{"formula": "beta-Mg2Si", "case": "+1.6% uniaxial strain parallel to [111]", "xc": "B3LYP", "theoretical band gap [eV]": 1.13, "measured": "unstrained Mg2Si (antifluorite, Fm-3m): band gap 0.77 eV (0 K)"}
{"formula": "Li4WO5", "sg": "P-1", "xc": "r²SCANh", "theoretical band gap [eV]": 4.89, "measured": "optical gap 4.12 eV (powder, absorption onset in UV-Vis diffuse reflectance)"}
{"formula": "ordered Sn0.5Si0.125Ge0.375", "sg": "Cm", "xc": "r2SCAN meta-GGA", "theoretical band gap [eV]": 0.00}
{"formula": "KNiMnS2", "sg": "P4/nmm", "xc": "r2SCAN meta-GGA", "theoretical band gap [eV]": 0.00}
{"formula": "Li2SiAs2", "sg": "P212121", "xc": "HSE06 hybrid DFT", "theoretical band gap [eV]": 2.00}
{"formula": "WS2", "case": "isolated sheet, strained +1% along both in-plane axes", "xc": "DFT (PBE)", "theoretical band gap [eV]": 1.58}
{"formula": "AgP6I", "sg": "P-1", "xc": "r2SCAN meta-GGA", "theoretical band gap [eV]": 0.89}
{"formula": "LiC", "sg": "Immm", "case": "at 2 GPa", "xc": "DFT (PBEsol)", "theoretical band gap [eV]": 3.08}
{"formula": "cristobalite-type BPO4", "xc": "HSE06@PBE", "theoretical band gap [eV]": 9.33}
{"formula": "Ca15FeS16", "sg": "I4/mmm", "xc": "HSE06 hybrid DFT", "theoretical band gap [eV]": 3.15}
{"formula": "SiSe2", "sg": "I-42d", "xc": "HSE03", "theoretical band gap [eV]": 3.04, "measured": "SiSe2 (phase not stated): band gap 2.4 eV"}
{"formula": "rock-salt PbSe", "xc": "HSE06@PBE", "theoretical band gap [eV]": 0.62, "measured": "band gap 0.26 eV (295 K, optical absorption edge)"}
{"formula": "AlTaO4", "sg": "P-4m2", "case": "under 3 GPa pressure", "xc": "HSE06@PBE", "theoretical band gap [eV]": 5.08}
{"formula": "perovskite KMgF3", "sg": "Pm-3m", "case": "at 9 GPa", "xc": "HSE06@PBE", "theoretical band gap [eV]": 10.34}
{"formula": "Li2GeWO6", "sg": "R3", "xc": "HSE06 hybrid DFT", "theoretical band gap [eV]": 4.35}
{"formula": "(PI4)(PO2I2)", "sg": "P1", "xc": "HSE06 hybrid DFT", "theoretical band gap [eV]": 1.98}
{"formula": "body-centered cubic Mo", "case": "[110], [001] shear strain component = +0.75%", "xc": "DFT (PBE)", "theoretical band gap [eV]": 0.00, "measured": "unstrained Mo (Im-3m): band gap 0 eV (a metal, no gap)"}
{"formula": "CsBaZrF7", "sg": "Cmcm", "xc": "HSE06 hybrid DFT", "theoretical band gap [eV]": 8.16}
{"formula": "CeHgAsN", "sg": "P4/nmm", "xc": "HSE06 hybrid DFT", "theoretical band gap [eV]": 0.46}
{"formula": "TlTe2", "sg": "P4/mmm", "xc": "r²SCAN+rVV10", "theoretical band gap [eV]": 0.00}
{"formula": "ordered AgAl0.25In0.75Te2", "sg": "C2", "xc": "RPBE", "theoretical band gap [eV]": 0.45}
{"formula": "LiInSiO4", "sg": "Pnma", "xc": "HSE06 hybrid DFT", "theoretical band gap [eV]": 5.15}
{"formula": "ZB InP", "case": "-1.5% [111] uniaxial strain, lateral dimensions fixed", "xc": "GW (G0W0 from PBE)", "theoretical band gap [eV]": 1.32, "measured": "unstrained InP (F-43m): band gap 1.3 eV (300 K)"}
{"formula": "LiAgTa2O6", "sg": "R32", "xc": "DFT (PBE)", "theoretical band gap [eV]": 1.97}
{"formula": "CsAgAs2O6", "sg": "P1", "xc": "HSE06 hybrid DFT", "theoretical band gap [eV]": 3.40}
{"formula": "InGaS3", "sg": "P-3m1", "xc": "HSE06+D3", "theoretical band gap [eV]": 1.69, "measured": "InGaS3 (P61): band gap 2.73 eV (imaging spectroscopic ellipsometry)"}
{"formula": "GaAl2P2Sb", "sg": "I-4m2", "xc": "HSE06@PBE", "theoretical band gap [eV]": 1.61}
{"formula": "K2VO2(BO3)", "sg": "Pm", "xc": "HSE06 hybrid DFT", "theoretical band gap [eV]": 3.01}
{"formula": "AlBN2", "sg": "P3m1", "case": "under 16 GPa pressure", "xc": "GW (G0W0 from PBE)", "theoretical band gap [eV]": 5.51}
{"formula": "CsAu", "sg": "Pm-3m", "case": "under 3 GPa pressure", "xc": "DFT (PBE)", "theoretical band gap [eV]": 0.68, "measured": "CsAu (Pm-3m) at ambient pressure: band gap 2.5 eV"}
{"formula": "KBr", "sg": "Fm-3m", "case": "fixed RbBr cell", "xc": "GW (G0W0 from PBE)", "theoretical band gap [eV]": 6.82, "measured": "unstrained KBr (Fm-3m): band gap 7.6 eV"}
{"formula": "HfBr4", "sg": "P2/c", "xc": "HSEsol", "theoretical band gap [eV]": 4.40}